formula, space group, case, experimental value, method, remark, result
monoclinic gallium oxide, No. 9, (201) slab, -, r²SCAN, -, surface energy per unit area 0.94 J/m^2
rhombohedral KNdS₂(0001)/rhombohedral BaSiF₆(112̄0) heterostructure, -, -, -, r²SCAN+rVV10 with HSE06 band edges, 4f levels left out, barrier height for holes going from KNdS₂ to BaSiF₆ 7.70 eV; barrier height for electrons going from BaSiF₆ to KNdS₂ 0.46 eV
monoclinic Co1 Cr3 Nb1 Ta1, No. 10, 1 + 1 superlattice, -, SOGGA, -, net magnetic moment μ 0.14 μB/atom
tetragonal Ni6 Sn1 V1, No. 123, -, -, r²SCAN, -, single-crystal elastic constant C11 301 GPa; single-crystal elastic constant C12 160 GPa; single-crystal elastic constant C13 166 GPa; single-crystal elastic constant C33 284 GPa; single-crystal elastic constant C44 113 GPa; single-crystal elastic constant C66 129 GPa
Na2MnIn2O6, C2/m, -, -, r²SCAN+U, -, energy offset ΔE to the next same-spin valence band 0.04 eV
Sc2TiS4, C2/m, -, -, r²SCAN, -, mean Bader basin volume V_Bader of Sc 10.1 Å³; mean Bader basin volume V_Bader of Ti 10.8 Å³; mean Bader basin volume V_Bader of S 26.9 Å³
monoclinic sodium monouranate, No. 10, -, Na2UO4 (Pccn): volume 14.49 Å³/atom (diffraction), r²SCAN+rVV10, -, mean atomic volume 15.7 A^3/atom
Mg2CdZnO4, R3m, +1% uniaxial strain along [0001], -, MACE-MPA-0 (machine-learned potential), -, energy difference ΔE with respect to the unstrained lattice 0.774 meV atom⁻¹; stress along the uniaxial loading direction (positive for tension) 2.324 GPa